Within AFQMC on cohesion (against r²SCAN), In2Ti2O7 [C2/m] is found to have a cohesive energy correction ΔE_coh from AFQMC of -0.08 eV/atom. Within r²SCAN, Na2CaLaF8 [Pmmm, orthorhombic] is found to have a N(E_F) of 0.33 per eV per atom. Within r²SCAN, CdHgZn2Se4 [Cm, monoclinic] (-1% strain applied along the [100] axis) is found to have a lowest ω_opt(Γ) (< 0 if imaginary) of 23.35 cm^-1. Ag2ZnO4 [I41/a, tetragonal] was studied in r²SCAN, where its V_zz(Ag) equals 4.67 ×10²¹ V/m², its electric field gradient asymmetry η at the silver nucleus equals 0.31, its V_zz(Zn) equals 9.73 ×10²¹ V/m², its electric field gradient asymmetry η at the zinc nucleus equals 0.00, its size of the Zn NMR quadrupolar coupling C_Q equals 28.7 MHz and its frequency of the uppermost Zn NQR line equals 8.61 MHz. Ti5C4N [R-3m, rhombohedral] was studied in r²SCAN, where its mean atomic volume equals 10.0 Å^3/atom. Within QSGW with the vertex, KMgBi [P4/nmm, tetragonal] is found to have a fundamental gap from vertex-corrected quasiparticle self-consistent GW of 1.41 eV and a vertex-corrected QSGW direct band gap of 1.41 eV. In experiments on it, the band gap is 0.02 eV (single crystal, 5.2 K, scanning tunnelling spectroscopy). BaCa2Ga2Ge2 [Immm] was studied in r²SCAN, where its imaginary part of the dielectric constant due to interband transitions at 3 eV equals 12 and its imaginary part of the dielectric constant due to interband transitions at 5 eV equals 7.4. Within r²SCAN+rVV10, Pr10C4Br15 [P-1, triclinic] is found to have an average Bader volume of Pr of 21.4 Å^3, an average Bader volume of C of 15.5 Å^3 and an average Bader volume of Br of 38.3 Å^3.